LaYPd4Sn2 [P-6m2] was studied in r2SCAN, where its minimum palladium–tin bond distance d_min equals 2.74 Å, its minimum yttrium–palladium bond distance d_min equals 2.95 Å and its minimum lanthanum–palladium bond distance d_min equals 3.09 Å.

Within SCAN, YScAg4 [Cmmm, orthorhombic] is found to have a mean density of states in a window of roughly ±0.2 eV centred on EF of 0.362 states/eV per atom.

Zr2RhIn [P4/mmm, tetragonal] was studied in r2SCAN, where its magnetic moment equals 0.0 μ_B/atom.

ordered Hf0.75Ti0.25O2 [R-3m, rhombohedral] (at 4 GPa) was studied in MACE-MPA-0+D3(BJ) (machine-learned potential), where its cell volume per atom equals 10 Å³ per atom.

The (010) surface of AuAlSe2 [Ibam] (ending in Se over AuAl, from the bulk band edges) was studied in r2SCAN+rVV10, where its surface ionization potential equals 5.0 eV.

KAu5 [P6/mmm, hexagonal] was studied in PBEsol + spin-orbit coupling, where its ρ (I ∥ a) at room temperature equals 13 μΩ·cm and its electrical resistivity along the c axis at room temperature equals 7.7 μΩ·cm.

r-boron monosulfide [R-3m, rhombohedral] was studied in r2SCAN+rVV10, where its modulus of elasticity in shear equals 48.6 GPa, its Young's modulus (Y) equals 115 GPa, its Poisson's ratio equals 0.18, its mass density equals 2.59 g/cm^3, its bulk modulus equals 33.1 GPa and its universal anisotropy index A^U equals 12. When BS (R-3m) is measured, the bulk modulus is 42.2 GPa (rhombohedral r-BS, powder, 300 K, synchrotron X-ray diffraction in diamond anvil cell).

V3Ru [Cmcm, orthorhombic] was studied in r2SCAN, where its bulk elastic modulus equals 240 GPa.

Within r2SCAN+rVV10, Sr2LaInTe4 [P2/m] is found to have a density of states effective mass for electrons of 0.71 m_e, a Nc at room temperature of 1.5e+19 cm⁻³, an energy of the next conduction band above the lowest one of 1.12 eV, a hole eff. mass of 0.50 m_e, a m*_DOS,h of 0.55 m_e and an effective density of states in the valence band at room temperature of 1e+19 cm⁻³.

P-type transport in Y6PdBr10 [P-1, triclinic] was studied in r2SCAN + spin-orbit coupling (remark: The undoped crystal's own electrons and holes change the coefficient by 10 μV/K or more up to 10¹⁹ per cm³ at 600 K and up to 10²⁰ at 900 K, and the second set's often at heavier doping and lower temperature too. Those values, of which some even have their sign reversed, hang on the gap, and on giving electrons and holes the same relaxation time. r2SCAN usually makes a gap too narrow. HSE06 gives these bands a gap of 0.72 eV), where its maximum power factor divided by relaxation time at room temperature equals 7.2 ×10¹⁰ W/(m K² s), its maximum power factor divided by relaxation time at 600 K equals 11 ×10¹⁰ W/(m K² s) and its maximum power factor divided by relaxation time at 900 K equals 10 ×10¹⁰ W/(m K² s).

RaPt2S4 [P21/m, monoclinic] was studied in r2SCAN shifted to the HSE06 gap, where its refractive index n for 589 nm light polarised normal to (001) equals 2.91, its index of refraction for b-polarized light (589 nm) equals 3.15 and its refractive index along the a axis at 589 nm equals 3.40.

Ca2Co3Ag [R-3m, rhombohedral] was studied in PBEsol, where its cell volume per atom equals 16 Å³ per atom.

a CaNb2O6(100) [Pbcn]/AlAs(110) [F-43m] stack was studied in r2SCAN+rVV10 with HSE06 band edges, where its band offset VBM(CaNb2O6) − VBM(AlAs) equals -1.52 eV and its band offset CBM(CaNb2O6) − CBM(AlAs) equals 1.79 eV.

Within r2SCAN+rVV10, wurtzite magnesium sulfide (remark: without LO-TO splitting) is found to have a highest optical phonon frequency at Γ of 344 1/cm. In the lab, MgS (Fm-3m) shows a highest zone-centre phonon of 240 cm⁻¹ (infrared spectroscopy).

NiPdSi2 [Pmc21, orthorhombic] was studied in r2SCAN, where its resistivity–mean free path product along the worst axis equals 19.7 ×10⁻¹⁶ Ω m².

InAl4PAs4 [R3m, rhombohedral] was studied in SevenNet-l3i5 (machine-learned potential), where its lowest ω_opt(Γ) (< 0 if imaginary) equals 40.61 1/cm.